Fe3Pd6Au [P2_1/m, No. 11] / r2SCAN / magnetisation 0.95 T / spin polarisation at Fermi level -51 %
Li3GdI2Br4 [C2, No. 5] / r²SCAN+rVV10 / magnetisation 0.29 T
MnRh2IrO8 [Cmmm, No. 65] / r²SCAN+U / magnetisation 0.14 T / spin polarisation at Fermi level 14 %
Ba3Gd2IrO9 [P-3m1, No. 164] / r2SCAN / magnetisation 0.54 T
TiCo4Rh [F-43m, No. 216] / r2SCAN / magnetisation 1.09 T / spin polarisation at Fermi level -37 %
KCo(HCO2)3 [C2/c] / r²SCAN+U / magnetisation 0.21 T
Li2PaCoH8 [P2/m, No. 10] / r2SCAN / magnetisation 0.24 T / spin polarisation at Fermi level 80 %
Pt3AuO6 [Cmmm, No. 65] / r2SCAN / magnetisation 0.082 T / spin polarisation at Fermi level -17 %
TlEu(SO4)2 [P2/c, No. 13] / r2SCAN / magnetisation 0.39 T
ZrTiCo2 [Cmcm, No. 63] / r2SCAN / magnetisation 0.37 T / spin polarisation at Fermi level 57 %
MnCrTeO6 [C2/c, No. 15] / r²SCAN+U / magnetisation 0.85 T
CuRhTeO6 [P-31c, No. 163] / r2SCAN / magnetisation 0.24 T / spin polarisation at Fermi level -100 %
Na4LiCe3O8 [R-3m, No. 166] / r²SCAN+U / magnetisation 0.051 T / spin polarisation at Fermi level 100 %
HfFeGa [Amm2, No. 38] / r2SCAN / magnetisation 0.16 T / spin polarisation at Fermi level 17 %
PaOIBr [R3m, No. 160] / r²SCAN+rVV10 / magnetisation 0.11 T / spin polarisation at Fermi level 100 %
HfAgAu [I4mm] / r2SCAN / magnetisation 0.063 T / spin polarisation at Fermi level 24 %
Cs2CaPu3O12 [P-1] / r²SCAN+U / magnetisation 0.069 T
MnCr3(PO4)4 [Pm] / r²SCAN+U / magnetisation 0.045 T
ScHfCo2 [Fm-3m, No. 225] / r2SCAN / magnetisation 0.21 T / spin polarisation at Fermi level 62 %
PaZr4S8 [R-3m, No. 166] / r2SCAN / magnetisation 0.026 T / spin polarisation at Fermi level 8 %
inverse Heusler Fe2CoGe / r2SCAN / magnetisation 1.49 T / spin polarisation at Fermi level -40 %; vs measured: saturation moment per atom 1.35 μB (polycrystal, 5 K, SQUID magnetometry at 5 T)
bunsenite (NiO) / r²SCAN+U / magnetisation 0.00 T / lead of parallel spins over the best other order -110 meV per magnetic atom
Sc4FeCo3 [I4/mmm, No. 139] / r2SCAN / magnetisation 0.096 T / spin polarisation at Fermi level -19 %
La3Ce2PuN6 [C2/m, No. 12] / r2SCAN / magnetisation 0.33 T / spin polarisation at Fermi level 58 %